Simulation summary

Formula & Space group & observed & Method & Remark & Result \\
\hline
Hf6ON & R-3 & - & r²SCAN & - & formation energy relative to the convex hull 4 meV per atom; cohesive energy (E_coh) 6.98 eV per atom; DOS at the Fermi level 0.36 per eV per atom; Sommerfeld parameter γ from the bare DOS at E_F 6.72 mJ/(mol K²); mass density 13.25 g/cm3; SOC-corrected formation energy -1.255 eV per atom \\
B1 RbI & - & linear thermal expansion coefficient = 43 10⁻⁶/K (NaCl type), Grüneisen parameter = 1.51 (300 K), heat capacity = 53.2 J/(mol K) (298 K), standard entropy = 118 J/(mol K) (298.15 K, evaluated compilation) & r²SCAN & - & direction-averaged CLTE at room temperature 38.83 10⁻⁶/K; Grüneisen constant γ at room temperature 1.588; C_p at room temperature 52.28 J/(mol K); S at 298.15 K 117.20 J/(mol K) \\
PdAu3In & Cmcm & - & r²SCAN & - & formation energy relative to the convex hull 0.0 meV per atom; cohesive energy (E_coh) 3.60 eV per atom; DOS at the Fermi level 0.27 per eV per atom; Sommerfeld parameter γ from the bare DOS at E_F 3.20 mJ/(mol K²); mass density 15.4 g/cm3; SOC-corrected formation energy -0.253 eV per atom \\
Pt2AgCo3Sb6 & R-3, No. 148 & - & PBEsol+DMFT & - & γ 23.68 mJ/(mol K²) \\
TaDyO4 & P-1, No. 2 & - & r2SCAN, harmonic, at constant volume & - & constant-volume heat capacity at 298 K (r2SCAN, harmonic approximation) 114.6 J/(mol K) \\
amorphous Al56Lu33Ti11 oxide & - & - & r2SCAN+rVV10 & a learned potential made the glass & vibrational contribution to the entropy at room temperature 2.07 k_B per atom; zero-point vibrational energy 78.4 meV per atom \\
Bi3Sn3Zr10 & P-62m, No. 189 & - & r²SCAN & - & formation energy relative to the convex hull 8 meV per atom; cohesive energy (E_coh) 5.12 eV per atom; DOS at the Fermi level 0.60 per eV per atom; Sommerfeld parameter γ from the bare DOS at E_F 22.7 mJ/(mol K²); mass density 8.45 g/cm3; SOC-corrected formation energy -0.510 eV per atom \\
Sc4PdPt3 & R-3m & - & PBEsol+DMFT & - & γ 11.376 mJ/(mol K²) \\
Sr2RhGa2 & C2/m & - & r²SCAN & - & formation energy relative to the convex hull 64 meV per atom; cohesive energy (E_coh) 3.50 eV per atom; DOS at the Fermi level 0.54 per eV per atom; Sommerfeld parameter γ from the bare DOS at E_F 6.35 mJ/(mol K²); mass density 5.39 g/cm3 \\
Ga4InCa & P6/mmm, No. 191 & - & r²SCAN & - & formation energy relative to the convex hull 116 meV per atom; cohesive energy (E_coh) 2.88 eV per atom; DOS at the Fermi level 0.33 per eV per atom; Sommerfeld parameter γ from the bare DOS at E_F 4.74 mJ/(mol K²); mass density 5.84 g/cm3 \\
PdK2BrCl3 & Amm2, No. 38 & - & r2SCAN+rVV10 & - & vib. entropy (50 K) 43.4 J/(mol K); vib. entropy (100 K) 110.6 J/(mol K); vib. entropy (200 K) 209.3 J/(mol K); vib. entropy (298 K) 273.7 J/(mol K); vib. entropy (600 K) 392.7 J/(mol K); vib. entropy (1000 K) 480.9 J/(mol K) \\
BiAg2Pd5 & I4/mmm, No. 139 & - & r²SCAN & - & formation energy relative to the convex hull 0.0 meV per atom; cohesive energy (E_coh) 3.73 eV per atom; DOS at the Fermi level 0.43 per eV per atom; Sommerfeld parameter γ from the bare DOS at E_F 8.16 mJ/(mol K²); mass density 11.99 g/cm3; SOC-corrected formation energy -0.140 eV per atom \\
AgRuW2 & P4/mmm, No. 123 & - & PBEsol+DMFT & - & γ 5.940 mJ/(mol K²) \\
LiCuO & I4/mmm & - & r2SCAN, harmonic, at constant volume & - & constant-volume heat capacity at 298 K (r2SCAN, harmonic approximation) 57.9 J/(mol K) \\
Sr3Se2S & P-3m1, No. 164 & - & r2SCAN+rVV10 & - & vib. entropy (50 K) 25.8 J/(mol K); vib. entropy (100 K) 84.0 J/(mol K); vib. entropy (200 K) 171.0 J/(mol K); vib. entropy (298 K) 227.4 J/(mol K); vib. entropy (600 K) 330.0 J/(mol K); vib. entropy (1000 K) 406.2 J/(mol K) \\
Li2Cu2NpTe4 & C2/m & - & r2SCAN+rVV10 & - & formation energy relative to the convex hull 67 meV per atom; cohesive energy (E_coh) 3.69 eV per atom; DOS at the Fermi level 0.30 per eV per atom; Sommerfeld parameter γ from the bare DOS at E_F 6.30 mJ/(mol K²); mass density 6.46 g/cm3; SOC-corrected formation energy -0.737 eV per atom \\